[MACE-MPA-0 (machine-learned potential)] zincblende cadmium sulfide (remark: doubtful: it includes the strain energy of another functional's geometry): ΔHf = -0.64 eV/atom [observed: formation enthalpy -148 kJ/mol (at 298 K, by oxide melt solution calorimetry)]
[PBE0] orthorhombic silicon disulfide [Ibam, #72]: computed lowest direct band-gap energy E_dir = 4.934 eV
[r2SCAN+rVV10] InCrBr₃ [C2/c, #15]: ρ = 4.65 g/cm^3, energy relative to competing phases = 22 meV atom⁻¹, cohesion energy = 3.03 eV/atom
[DFT-HSE06] KUO₃F [I4mm, #107]: computed min. direct gap = 3.63 eV
[DFT-PBE] NbPS [Immm]: ΔHf = -0.85 eV/atom
[r2SCAN+rVV10] KFeSe₂ [C2/c, #15]: ρ = 3.88 g/cm^3, cohesion energy = 3.72 eV/atom
[r2SCAN+rVV10] RbPbCl₃ (rubidium lead trichloride) [Cmmm, #65]: ρ = 4.79 g/cm^3, energy relative to competing phases = 91 meV atom⁻¹, cohesion energy = 3.30 eV/atom
[r2SCAN+U fit to orders, Monte Carlo] Ba₂Co₂O₅ [Cc, #9], transition: Curie: Curie point from a fit to magnetic orderings = 349 K
[DFT-PBE] antiperovskite Ni₃CdN, (001) plane strained biaxially by +3%: atomic volume = 12.0 Å3/atom [observed: unstrained Ni3CdN (Pm-3m): volume 11.40 Å³/atom (diffraction)]
[LDA] TiC/AlN/GaN heterostructure under −1.9% strain with a 14-monolayer barrier and In in plane 2 of the channel (remark: planes in order from the GaN): areal carrier density = 21.4 10¹²/cm², mean barrier height ⟨ΦB⟩ = 2.43 eV, lowest buckling distance among the nitride planes = 0.58 angstrom, 2D electron gas depth = 3.47 angstrom, energy difference between subbands = 1.05 eV
[DFT-PBE] Rh₂Pt₇B [R3m, #160]: magnetic moment = 0.00 μB/atom
[r2SCAN+rVV10] BaAs₂O₆ [P3̄1m, #162]: magnetic moment = 0.00 μB/atom